{"formula": "silver titanium telluride (Ag4TiTe4)", "sg": "I-42m", "xc": "HSE06", "remark": "doubtful: it includes the strain energy of another functional's geometry", "enthalpy of formation [eV per atom]": -0.39}
{"formula": "xenotime-type EuAsO4", "xc": "r2SCAN", "enthalpy of formation [eV per atom]": -2.29}
{"formula": "platinum tantalum selenide (PtTa2Se6)", "sg": "C2/m", "xc": "HSE06", "remark": "doubtful: it includes the strain energy of another functional's geometry", "enthalpy of formation [eV per atom]": -0.82}
{"formula": "nickel palladium silicide (Ni2PdSi4)", "sg": "C2/m", "xc": "r2SCAN", "enthalpy of formation [eV per atom]": -0.37}
{"formula": "IrZrLa2As2O2", "sg": "P-4m2", "xc": "r2SCAN", "enthalpy of formation [eV per atom]": -2.25}
{"formula": "C16H21N3", "sg": "Cc", "xc": "r²SCAN+rVV10", "enthalpy of formation [eV per atom]": -0.05}
{"formula": "cadmium chromium titanium oxide (CdCr2TiO6)", "sg": "R3", "xc": "PBEsol", "enthalpy of formation [eV per atom]": -2.11}
{"formula": "strontium lutetium copper sulfide (SrLuCuS3)", "sg": "Cmcm", "xc": "r2SCAN", "enthalpy of formation [eV per atom]": -1.92}
{"formula": "Gd(TeO3)F", "sg": "P21/m", "xc": "r2SCAN", "enthalpy of formation [eV per atom]": -2.60}
{"formula": "SrAc2S2H4", "sg": "I4/mmm", "xc": "PBEsol", "enthalpy of formation [eV per atom]": -1.26}
{"formula": "Y3NiAl3", "sg": "C2/m", "xc": "r2SCAN", "enthalpy of formation [eV per atom]": -0.49}
{"formula": "skutterudite CoSb3", "xc": "HSE06, corrected for spin-orbit coupling", "enthalpy of formation [eV per atom]": -0.12, "experiment": "formation enthalpy = -67 kJ/mol (skutterudite)"}
{"formula": "cesium indium telluride (Cs5InTe3)", "sg": "P1", "xc": "r2SCAN", "enthalpy of formation [eV per atom]": -1.05}
{"formula": "mcconnellite (CrCuO2)", "xc": "HSE06+D3", "enthalpy of formation [eV per atom]": -1.69, "experiment": "formation enthalpy = -670.8 kJ/mol (delafossite 3R, powder, 298 K, third-law analysis of literature emf data with measured heat capacity)"}
{"formula": "lanthanum scandium rhodium antimonide (La2ScRh3Sb4)", "sg": "P-4m2", "xc": "r2SCAN", "enthalpy of formation [eV per atom]": -0.99}
{"formula": "gallium aluminum phosphide (GaAlP2)", "sg": "P-4m2", "xc": "r2SCAN", "enthalpy of formation [eV per atom]": -0.63}
{"formula": "Th2Rh6B", "sg": "Fm-3m", "xc": "r2SCAN", "enthalpy of formation [eV per atom]": -0.92}
{"formula": "barium magnesium arsenide (BaMgAs2)", "sg": "P-6m2", "xc": "r2SCAN", "enthalpy of formation [eV per atom]": -0.88}
{"formula": "thallium cerium magnesium bromide (TlCeMgBr6)", "sg": "P-31c", "xc": "r²SCAN+U", "enthalpy of formation [eV per atom]": -1.76}
{"formula": "Mn3B7O13Cl", "sg": "F-43c", "xc": "r²SCAN+U", "enthalpy of formation [eV per atom]": -2.54}
{"formula": "TiHfSSe3", "sg": "C2/m", "case": "2D slab, 1 layer", "xc": "r²SCAN+D3(BJ)", "enthalpy of formation [eV per atom]": -1.40}
{"formula": "Cd2SbAs", "sg": "P212121", "xc": "r²SCAN+rVV10", "enthalpy of formation [eV per atom]": -0.10}
{"formula": "CdCl2-type NiI2", "xc": "MS2", "enthalpy of formation [eV per atom]": -0.31, "experiment": "formation enthalpy = -96.65 kJ/mol, or -0.3339 eV/atom (298 K)"}
{"formula": "lanthanum platinum antimonide (LaPtSb)", "sg": "P63/mmc", "xc": "r²SCAN+rVV10", "enthalpy of formation [eV per atom]": -1.32}